r2SCAN+rVV10 predicts that AuCuRb₂Br₂Cl₄ (I4/mmm) has a volume of 27 Å³/atom. PBEsol predicts that intermetallic AlNb₂Mo (Immm) has a volume of 16 Å³/atom. r2SCAN gives the nickel niobium silicide Ni₂NbSi (Pmn2₁) a volume of 13 Å³/atom. PBEsol predicts that intermetallic MgAu₂ZnAl (P3m1) has a volume of 18 Å³/atom. r2SCAN gives Ba3Au (P4/mmm) a volume of 47 Å³/atom. r2SCAN predicts that TiFe₂BiLa₂Ca₂CsO₁₂ (P1̄) has a volume of 15 Å³/atom. r2SCAN predicts that the magnesium nickel germanide Mg₃Ni₂Ge (Fd3̄m) has a volume of 15 Å³/atom. r2SCAN gives Y2ScPt9 (P4/mmm) a volume of 17 Å³/atom. r2SCAN gives IrSi₃P₃ (P2₁) a volume of 17 Å³/atom. CHGNet 0.3.0 (machine-learned potential) predicts that MgCr2TaO6 (R3) has a volume of 11 Å³/atom. PET-MAD-S 1.6+D3(BJ) (machine-learned potential) gives ordered In₀.₅Ga₀.₅S₀.₇₅Se₀.₂₅ (P3m1) (4.5 GPa) a volume of 22 Å³/atom. As measured, unstrained WO3 (P21/c) has a volume of 13.24 Å³/atom (diffraction). r2SCAN+rVV10+SOC gives the tungsten oxide WO₃ (Pbcn) (biaxially strained by -1% in the (001) plane) a volume of 13 Å³/atom. Measurements on Co (Fm-3m) find a volume of 11.13 Å³/atom (291 K, diffraction). r2SCAN predicts that Co (Fm-3m) has a volume of 11 Å³/atom. HSE06 gives ordered Sn₀.₅Si₀.₁₂₅Ge₀.₃₇₅ (Pmm2) a volume of 28 Å³/atom. r2SCAN predicts that the niobium vanadium zinc carbide Nb₂V₄Zn₃C₃ (C2/c) has a volume of 12 Å³/atom. r2SCAN predicts that intermetallic LaAg₅ (P6/mmm) has a volume of 22 Å³/atom. r2SCAN gives the lutetium zirconium oxide Lu₂Zr₂O₇ (C2/m) a volume of 16 Å³/atom. r2SCAN+rVV10 gives the copper ruthenium oxide Cu₂RuO₅ (P4mm) a volume of 18 Å³/atom. r2SCAN+U gives the cobalt protactinium oxide Co₃PaO₆ (P1̄) a volume of 15 Å³/atom. SevenNet-l3i5 (machine-learned potential) gives intermetallic Fe₃Sn₂ (R3̄m) (3 GPa) a volume of 16 Å³/atom. r2SCAN predicts that the palladium zinc phosphide Pd₅ZnP (P4/mmm) has a volume of 15 Å³/atom. r2SCAN+rVV10 predicts that the lanthanum gallium bismuth antimonide LaGaBiSb (C222₁) has a volume of 29 Å³/atom. SG4 predicts that intermetallic Ba₂Ag₃In (Cm) has a volume of 28 Å³/atom. r2SCAN gives intermetallic YPd₂Zn₃ (P6/mmm) a volume of 17 Å³/atom.